Calculated properties

r²SCAN gives scandium manganese carbide (Sc₁₂Mn₅C₁₅) (P-62m, hexagonal) a mean atoms-in-molecules (AIM) basin volume for Sc of 10.4 Å³, a mean atoms-in-molecules (AIM) basin volume for Mn of 14.6 Å³ and a mean atoms-in-molecules (AIM) basin volume for C of 14.1 Å³.

PET-OMat-S (machine-learned potential) predicts that VMoPt14 (Imm2) has a lowest zone-centre optic mode frequency (negative when imaginary) of 36.47 cm-1.

r²SCAN predicts that Na₂B₂Se₇ (C2/c, monoclinic) has a stiffness coefficient c46 of -2.4 GPa.

r2SCAN+rVV10 with HSE06 band edges gives BaF₂(110) on CuGaSe₂(110) a valence band lineup (film measured from the substrate) of -4.25 eV and a conduction band lineup (film measured from the substrate) of 3.22 eV.

r2SCAN+rVV10 gives magnesium mercury telluride (MgHg₄Te₅) (I-4m2, tetragonal) a stiffness coefficient c11 of 64.6 GPa, a stiffness coefficient c12 of 25.3 GPa, a stiffness coefficient c13 of 37.0 GPa, a stiffness coefficient c33 of 51.1 GPa, a stiffness coefficient c44 of 19.3 GPa and a stiffness coefficient c66 of 7.5 GPa.

r2SCAN+rVV10 with HSE06 band edges predicts that substitutional strontium on the cesium site (Sr_{Cs}) in vacancy-ordered double perovskite Cs₂TeI₆ (remark: further charges may be stable) has a full width at half maximum of the emission band at room temperature for hole capture at charge 0 of 0.42 eV.

r2SCAN+rVV10 gives pyrite-type RhTe₂ a volume per atom of 22.6 Å³ per atom. Experimentally, it has a volume of 22.27 Å³/atom (diffraction).

r2SCAN+rVV10 predicts that Tb₁₀B₂Br₁₅ (P-1, triclinic) has a shear modulus μ of 20.8 GPa, an elastic modulus of 51.5 GPa, a Poisson's coefficient ν of 0.24, a ρ of 6.18 g/cc, an incompressibility K of 32.7 GPa and a universal anisotropy factor AU of 0.62.